Within r2SCAN, NbFeAl in Imma is found to have a largest spin moment within a sphere of 2.36 μB and a best other order less best altermagnet of -172 meV per magnetic atom.

Yb(SeO3)Cl in Pnma was studied in r2SCAN, where its largest spin moment within a sphere equals 0.93 μB.

Within r2SCAN+U, Cr$_{3}$B$_{7}$O$_{13}$I boracite is found to have a largest spin moment within a sphere of 3.15 μB, a mean spin splitting in the top 1 eV of filled states of 0.000 eV, a mean spin splitting in the bottom 1 eV of empty states of 0.00 eV and a best other order less best altermagnet of 9.9 meV per magnetic atom.

GaMn in I4/mmm, No. 139 was studied in r2SCAN, where its largest spin moment within a sphere equals 3.66 μB.

Within r2SCAN, In$_{4}$Ti$_{5}$Hf in P4/mmm, No. 123 is found to have a largest spin moment within a sphere of 1.06 μB.

Within r2SCAN, Pt$_{6}$IrCo in I4/mmm, No. 139 is found to have a largest spin moment within a sphere of 2.35 μB.

Within r2SCAN, CoZr$_{5}$ in Cm, No. 8 is found to have a largest spin moment within a sphere of 0.93 μB.

Cs2Np2O7 in Pbam was studied in r2SCAN+U, where its largest spin moment within a sphere equals 0.93 μB and its best other order less best altermagnet equals -15 meV per magnetic atom.

Within r2SCAN, Al$_{3}$V$_{4}$Ta in Pmmm, No. 47 is found to have a largest spin moment within a sphere of 1.44 μB.

SnMnPd$_{2}$ in P4/mmm, No. 123 was studied in r2SCAN, where its largest spin moment within a sphere equals 4.28 μB. Measurements on SnMnPd2 (Fm-3m) find an ordered moment of 4.2 μB (for Mn).

MnNaBr$_{4}$ in C2/c, No. 15 was studied in r2SCAN+U+rVV10, where its largest spin moment within a sphere equals 4.00 μB and its best other order less best altermagnet equals -8.7 meV per magnetic atom.

Ti3AuAl2 in Cmmm was studied in r2SCAN, where its largest spin moment within a sphere equals 0.89 μB.

CrMoSe4 in P-6m2 was studied in r2SCAN+rVV10, where its largest spin moment within a sphere equals 2.18 μB.

Al$_{2}$Au$_{3}$Ti$_{4}$ in C2/m, No. 12 was studied in r2SCAN, where its largest spin moment within a sphere equals 0.68 μB.

V$_{2}$IrTe$_{6}$ in C2/m, No. 12 was studied in r2SCAN, where its largest spin moment within a sphere equals 1.91 μB.

Within r2SCAN+U, Na3LiNiRuO6 in C2 is found to have a largest spin moment within a sphere of 1.50 μB.

Within r2SCAN+U, RuNiBa$_{2}$O$_{6}$ in P6$_{3}$/mmc, No. 194 is found to have a largest spin moment within a sphere of 1.49 μB, a mean spin splitting in the top 1 eV of filled states of 0.003 eV, a mean spin splitting in the bottom 1 eV of empty states of 0.00 eV, a largest spin polarisation of a current of 0.0 % and a best other order less best altermagnet of 1.1 meV per magnetic atom.

FrAuPaTe3 in Cmcm was studied in r2SCAN+rVV10, where its largest spin moment within a sphere equals 1.08 μB.

Within r2SCAN+U, Pu2O5 in C2/c is found to have a largest spin moment within a sphere of 2.75 μB and a best other order less best altermagnet of -16 meV per magnetic atom.

Within r2SCAN, AuPt$_{2}$PdO$_{6}$ in Cmmm, No. 65 is found to have a largest spin moment within a sphere of 0.41 μB.

Within r2SCAN, Mo2Mn3Si in P63/mmc is found to have a largest spin moment within a sphere of 2.45 μB and a best other order less best altermagnet of -49 meV per magnetic atom.

VTeSe in P$\bar{1}$, No. 2 was studied in r2SCAN+rVV10, where its largest spin moment within a sphere equals 1.41 μB and its best other order less best altermagnet equals -61 meV per magnetic atom.

Within r2SCAN, ZnFe$_{6}$La$_{12}$ in Immm, No. 71 is found to have a largest spin moment within a sphere of 2.42 μB.

Ag$_{3}$NaCs$_{4}$F$_{12}$ in I4/mmm, No. 139 was studied in r2SCAN, where its largest spin moment within a sphere equals 0.84 μB.

VPbCaCl$_{6}$ in P$\bar{3}$1c, No. 163 was studied in r2SCAN+U+rVV10, where its largest spin moment within a sphere equals 2.49 μB.

K$_{2}$MnF$_{5}$·H$_{2}$O in P2$_{1}$/m, No. 11 was studied in r2SCAN+U, where its largest spin moment within a sphere equals 3.27 μB, its mean spin splitting in the top 1 eV of filled states equals 0.001 eV, its mean spin splitting in the bottom 1 eV of empty states equals 0.00 eV and its best other order less best altermagnet equals 0.0 meV per magnetic atom.

Within r2SCAN, Ti$_{3}$Te in P2$_{1}$/m, No. 11 is found to have a largest spin moment within a sphere of 0.47 μB.

MnNaSb in P4/nmm, No. 129 was studied in r2SCAN, where its largest spin moment within a sphere equals 4.16 μB. Experiment gives MnNaSb (P4/nmm) an ordered moment of 4.08 μB (for Mn, at 24 K, by neutron diffraction).

Within r2SCAN+U+rVV10, SnCu$_{2}$RbCl$_{8}$ in P$\bar{1}$, No. 2 is found to have a largest spin moment within a sphere of 0.32 μB.

Ba3ZnRuIrO9 in P-3m1 was studied in r2SCAN, where its largest spin moment within a sphere equals 1.40 μB.

copper germanate in C2/m, No. 12 was studied in r2SCAN+U+rVV10, where its largest spin moment within a sphere equals 0.72 μB.

Within r2SCAN+U, ZrCoSr$_{2}$O$_{6}$ in Fm$\bar{3}$m, No. 225 is found to have a largest spin moment within a sphere of 0.97 μB.